* Nb₂RuPdSn₂ in I4̄2d, no. 122: PBE volume 20 A^3/atom
* potassium permanganate (KMnO₄) in P4̄, no. 81: PBE calculated density 2.44 g/cm^3, E_hull (compound itself excluded from the hull) 10 meV atom⁻¹, cohesive energy 4.42 eV per atom; vs lab value: KMnO4 (Pnma): density 2.7 g/cm³ (293 to 298 K), cohesive energy 2203.8 kJ/mol (enthalpy of atomisation at 298.15 K)
* rock-salt magnesium selenide, under 1.5 GPa: PW91 volume 20 A^3/atom
* AlIn₂GaO₆ in R3, no. 146: PBEsol bulk modulus B0 195 GPa
* Ca2YNbO6 in P21/c: r²SCAN calculated density 4.55 g/cm^3, E_hull (compound itself excluded from the hull) 10 meV atom⁻¹, cohesive energy 6.57 eV per atom
* B2 ScMg: PBEsol density of states N(E) averaged over approximately EF ± 0.2 eV 1.219 states/eV per atom, mean Fermi velocity ⟨vF⟩ 3.091 10⁵ m/s, polycrystalline shear modulus in the Voigt-Reuss-Hill approximation 29.98 GPa, aggregate Young's modulus Y (VRH) 75.38 GPa, second-order elastic constant C11 66.77 GPa, second-order elastic constant C12 44.20 GPa
* HfTa₂O₄N₂ in C2/c, no. 15: PBE calculated density 9.97 g/cm^3, E_hull (compound itself excluded from the hull) 50 meV atom⁻¹, cohesive energy 7.46 eV per atom
* LuLi in Pm-3m, on the lattice of LuAu: r²SCAN second-order elastic constant C44 35.46 GPa, ħω_p (directional average) 4.210 eV, orientationally averaged ρλ figure of merit 12.61 10⁻¹⁶ Ω m², polycrystalline Poisson's ratio ν (Hill average) 0.268, longitudinal sound velocity vl (polycrystalline) 3.446 km s⁻¹
* IrCo3GeSi3 in Pm, on the lattice of IrPt3GeSi3: PBEsol density of states N(E) averaged over approximately EF ± 0.2 eV 0.749 states/eV per atom
* Li₄MnOCl₄ in P3̄m1, no. 164: r²SCAN largest site-resolved magnetic moment 4.01 μB, saturation magnetisation μ_0M_s 0.00 T, FM stabilisation energy against the most favourable competing order -99 meV per magnetic atom
* antifluorite rubidium sulfide: rev-vdW-DF2 calculated band gap 1.9 eV
* LiInSeS in Pmm2, no. 25: HSE06 E_f -1.0 eV per atom
* LiB₂H₇ in C2, no. 5: PBE E_f -0.2 eV per atom
* RbK(IO₃)₂ in R3, no. 146: r²SCAN E_f -1.0 eV per atom
* ordered Cs₀.₇₅K₀.₂₅O in Pm, no. 6: r²SCAN volume 25 A^3/atom
* face-centered cubic palladium, +0.75% equibiaxial strain in (001): PET-OMat-S (machine-learned potential) volume 15 A^3/atom; vs lab value: unstrained Pd (Fm-3m): volume 14.75 Å³/atom (diffraction)
* V5Ga3 in I4/mcm: r²SCAN largest site-resolved magnetic moment 1.31 μB, saturation magnetisation μ_0M_s 0.00 T, magnitude of the spin polarisation P at the Fermi energy 0.0 %, FM stabilisation energy against the most favourable competing order -53 meV per magnetic atom
* K₂CuFeCl₆ in C2/m, no. 12: r2SCAN+rVV10 calculated density 2.89 g/cm^3, E_hull (compound itself excluded from the hull) 11 meV atom⁻¹, cohesive energy 3.42 eV per atom, electronic density of states at the Fermi level N(EF) 0.29 per eV per atom
* KSnAs in P6₃mc, no. 186: optB86b-vdW volume 31 A^3/atom; vs lab value: volume 31.21 Å³/atom (diffraction)
* chalcopyrite copper gallium diselenide: PBE volume 23 A^3/atom; vs lab value: volume 21.76 Å³/atom (293 K, diffraction)
* CoMoO(PO4) in C2/c: r2SCAN+U calculated density 4.68 g/cm^3
* Be₂PtS₃ in P4₂/mmc, no. 131: HSEsol E_f -1.0 eV per atom
* Mo₂SiP in P6̄m2, no. 187: r²SCAN electron-phonon resistivity at 300 K 18 uOhm cm
* Sm2Ge2O7 in P21/c: r²SCAN calculated density 6.56 g/cm^3, E_hull (compound itself excluded from the hull) 22 meV atom⁻¹